{"formula": "alpha-scandium (Sc)", "xc": "PET-OMAD-S (machine-learned potential)", "lowest zone-center optical phonon frequency (negative if imaginary) [cm⁻¹]": 135.3, "average linear thermal expansion coefficient at room temperature [×10⁻⁶ K⁻¹]": 8.442, "average Grüneisen parameter at room temperature": 0.731, "heat capacity at constant pressure (300 K) [J/(mol K)]": 23.98, "entropy at 298.15 K [J/(mol K)]": 34.72, "observed": "linear thermal expansion coefficient = 10.2 10⁻⁶/K (polycrystal, 295 K, CRC Handbook value), Grüneisen parameter = 1.16 (hcp (α), 298 K), heat capacity = 25.52 J/(mol K) (298.15 K), standard entropy = 34.6 J/(mol K) (298.15 K, evaluated compilation)"}